Simulation summary

Calculations on Ba4CoFe3O11 in P4/mmm with r2SCAN yield an E_form of -2.19 eV per atom. Calculations on cubic Al2CuCo in Fm-3m with r2SCAN yield an electron-phonon resistivity at 300 K of 10.0 μΩ cm. With PBEsol, we obtain for trigonal GaBNP in P3m1 (under biaxial strain of -3% in the (0001) plane) a bulk elastic modulus of 204 GPa. Calculations on Ca4Yb in P63/mmc with r2SCAN+rVV10 yield a magnetic moment of 0.07 μB per atom. With r2SCAN, we obtain for VFeSb in F-43m (on the lattice of NbFeSb) (remark: doubtful) a magnetic moment of 0.00 μB per atom. With GW (G0W0 from PBE), we obtain for tetragonal AlB2P2As in I-4m2 (ε_[001] = +1.5%, uniaxial) a calculated E_gap of 1.10 eV. With r2SCAN, we obtain for NaCuMnTe2 in R3m a theoretical density of 5.13 g/cm^3 and a cohesive energy E_c of 3.14 eV per atom. Calculations on cubic CaKF3 in Pm-3m with PBE yield a volume of 18.0 A^3/atom. When AlTi3 (P63/mmc) is measured, the formation enthalpy is -101.2 kJ/mol, or -0.26222 eV/atom (from fcc Al and alpha-Ti). With PBEsol, we obtain for α2-AlTi3 an E_form of -0.29 eV per atom. Experimentally, VH2 (Fm-3m) has a = 4.24 Å (γ, fcc dihydride) and a density of 4.55 g/cm³. With PBEsol, we obtain for gamma-VH2 in Fm-3m a unit-cell parameter a of 4.164 Å, a theoretical density of 4.872 g/cm^3 and an avg. NN distance r_NN of 1.803 Å. Calculations on a neutral B interstitial in AlBN2 in Cm (32-atom cell) with HSE06@PBE yield a calculated max. energy gap near E_F of 1.980 eV, a calculated HOMO-LUMO energy gap ΔE_HL of 0.937 eV, a total spin moment per cell of 0.999 Bohr magnetons and a maximum spin magnetic moment on a single atom of 0.088 Bohr magnetons. Experimentally, In2Se3 (hexagonal) has a density of 5.8 g/cm³ (298 K). Experimentally, In2Se3 (phase not stated) has a cohesive energy of 3.05 eV per atom (heats of formation). With r2SCAN+rVV10, we obtain for 3R beta-In2Se3 a theoretical density of 6.09 g/cm^3, an energy above the lowest-energy combination of other phases of 14 meV per atom and a cohesive energy E_c of 3.34 eV per atom. Calculations on MgPo in P63mc with r2SCAN yield a volume of 36.9 A^3/atom. Calculations on tetragonal Ni3PtFe in I4mm (under biaxial strain of -1% in the (001) plane) with PET-OMat-S (machine-learned potential) yield an E_strain of 1.652 meV per atom and an average in-plane normal stress (+ tensile, − compressive) of -2.247 GPa. When ReNaO4 (I41/a) is measured, the density is 5.24 g/cm³. With r2SCAN, we obtain for cubic ReNaO4 in P-43m a theoretical density of 4.58 g/cm^3, an energy above the lowest-energy combination of other phases of 47 meV per atom and a cohesive energy E_c of 5.27 eV per atom. With r2SCAN+rVV10, we obtain for trigonal CoLiCs2Br6 in P-3m1 a volume of 29.5 A^3/atom. Calculations on tetragonal RhScH in P4/mmm with PBEsol with the coupling to phonons yield an electronic specific heat coefficient γ of 2.69 mJ/(mol K²). Calculations on monoclinic LaSbO2I2 in Cm with r2SCAN+rVV10 yield an E_form of -2.03 eV per atom. With r2SCAN, we obtain for Ca4Pd7Ge6 in Im-3m a theoretical density of 7.13 g/cm^3, an energy above the lowest-energy combination of other phases of 30 meV per atom, a cohesive energy E_c of 4.29 eV per atom and a density of states at the Fermi energy of 0.49 per eV per atom. With r2SCAN, we obtain for orthorhombic ReWB in Fmmm a volume of 11.9 A^3/atom. In experiments on InP (F-43m), the band gap is 1.3 eV (p-type). With r2SCANh, we obtain for cubic InP in F-43m (external pressure of 4 GPa) a calculated E_gap of 1.93 eV. Calculations on a 2D form of monoclinic NbHfS4 in P2/m (number of layers: 1) with rev-vdW-DF2 yield an energy of cleavage of 0.44 J m-2. With PBEsol, we obtain for rhombohedral MoTaN in R3m an electron-phonon resistivity at 300 K of 32.8 μΩ cm. With r2SCAN, we obtain for orthorhombic InAuMg in Pnma a theoretical density of 9.02 g/cm^3, an energy above the lowest-energy combination of other phases of 9 meV per atom, a cohesive energy E_c of 2.92 eV per atom and a density of states at the Fermi energy of 0.30 per eV per atom. With r2SCAN, we obtain for monoclinic ordered PdGa0.5Al0.5 in P21 a theoretical density of 8.84 g/cm^3, an energy above the lowest-energy combination of other phases of 0 meV per atom, a cohesive energy E_c of 4.45 eV per atom and a density of states at the Fermi energy of 0.26 per eV per atom. With optB88-vdW, we obtain for rock salt BaSe in Fm-3m (external pressure of 3 GPa) a CBM effective mass of 0.36 m_0. With r2SCAN+rVV10 with independent particles and HSE06's gap, at 589 nm, we obtain for monoclinic YOBr2 in C2/m an optical birefringence at λ = 589 nm (provided ħω is below the direct bandgap) of 0.424 and a refractive index n at 589 nm (below the direct band gap) of 2.05. In experiments on Ga2Mn2S5 (P-3m1), the band gap is 1.58 eV (powder, diffuse reflectance). Calculations on trigonal Ga2Mn2S5 in P-3m1 (double counting: following, kelvin: 600) with PBEsol+DMFT at 600 K, paramagnetic yield a DMFT band gap in the paramagnetic phase of 0.8 eV, a maximum persistent local moment μ_loc (one Cartesian component, paramagnetic DMFT) of 4.8 Bohr magnetons and a largest unscreened (instantaneous) local moment along one axis within DMFT of 4.78 Bohr magnetons. Experimentally, LiTaO3 (R3c) has a smallest direct gap of 4.9 eV (298 K). With HSE06@PBE, we obtain for LiTaO3 in Pm-3m a calculated minimum direct band gap of 4.925 eV. With PBE, we obtain for trigonal CaSb2O6 in P-31m (lattice parameters set to PbSb2O6 values) a frequency of the lowest Γ-point optical mode (negative values denote imaginary frequencies) of 108.2 cm-1, a ⟨ε_∞⟩ of 3.541, a static refractive index n(0) averaged over directions of 1.882 and an extraordinary minus ordinary refractive index of -0.220. With r2SCAN, we obtain for tetragonal MoKOF2 in P4/mmm a calculated E_g^dir of 1.22 eV. With DD-r2SCANH with spin-orbit coupling, we obtain for defect chalcopyrite Ga2ZnSe4 a DD-r²SCANH direct–fundamental gap difference E_g,dir − E_g of 0.00 eV.